According to r2SCAN+U+rVV10, RbMnAuCl6 [C2] has a formation energy per atom of -1.19 eV/atom.

At the r2SCAN+U level, SmFeO3 [R3c] shows a formation energy per atom of -2.80 eV/atom. When SmFeO3 (Pnma) is measured, the formation enthalpy is -1367 kJ/mol (compiled experimental thermochemistry).

According to r2SCAN, orthorhombic C₄NbScTi₂ [Imma] has a formation energy per atom of -0.90 eV/atom.

According to r2SCAN+U, monoclinic Ba₂CuF₁₄Fe₂Zn [C2/c] has a formation energy per atom of -3.00 eV/atom.

At the r2SCAN level, CoAl2 [P-3m1] shows a formation energy per atom of -0.27 eV/atom.

According to r2SCAN, tetragonal BiGaGe₂ [I4̄2d] has a formation energy per atom of 0.09 eV/atom.

At the r2SCAN+U level, rhombohedral BiFe₂InO₆ [R3] shows a formation energy per atom of -1.63 eV/atom.

According to r2SCAN, Sr3In2Sn3 [Cmcm] has a formation energy per atom of -0.62 eV/atom.

At the r2SCAN+rVV10 level, monoclinic Ag₃Cl₈Cu [C2/m] shows a formation energy per atom of -0.62 eV/atom.

According to r2SCAN+U, MnW12Mo11O48 [Cmmm] has a formation energy per atom of -2.11 eV/atom.

According to PET-MAD-S 1.6 (machine-learned potential), tetragonal ordered Cs₀.₅Rb₀.₅SrP [P4mm] has a formation energy per atom of -0.91 eV/atom.

According to MS-B86bl, MgPbBi2 [P4/mmm] has a formation energy per atom of -0.05 eV/atom.

At the r2SCAN level, perovskite-type BLuRh₃ shows a formation energy per atom of -0.85 eV/atom.

At the r2SCAN+rVV10 level, monoclinic Bi₂K₃S₆Sc [C2/m] shows a formation energy per atom of -1.31 eV/atom.

According to PET-MAD-S 1.6 (machine-learned potential), HfZrMo2Si2 [I4mm] has a formation energy per atom of -0.66 eV/atom.

At the r2SCAN level, α-NbO2 [I41/a] shows a formation energy per atom of -2.79 eV/atom. Measurements on it find a formation enthalpy of -807 kJ/mol (tetragonal, 298 K).

At the r2SCAN level, Rb2AuH [Fm-3m] shows a formation energy per atom of -0.18 eV/atom.

At the HSE06 level, rhombohedral Be₂Cd₂Te₅Zn [R3m] shows a formation energy per atom of -0.48 eV/atom.

At the r2SCAN level, cubic CdO₆Pb₂Se [Fm3̄m] shows a formation energy per atom of -1.02 eV/atom.

According to PBEsol, orthorhombic Au₅CaSi₂ [Immm] has a formation energy per atom of -0.35 eV/atom.

According to PBEsol, trigonal F₆Fe₂Sr [P3̄1m] has a formation energy per atom of -2.51 eV/atom.

At the r2SCAN+rVV10 level, tetragonal P₄SiSr₄ [P4₂/nmc] shows a formation energy per atom of -1.20 eV/atom.

According to PBEsol, pyrochlore Lu₂O₇Os₂ (remark: doubtful: two programs disagree under PBEsol) has a formation energy per atom of -2.13 eV/atom.

At the PBEsol level, Hf4RuN4 [I4/m] shows a formation energy per atom of -1.51 eV/atom.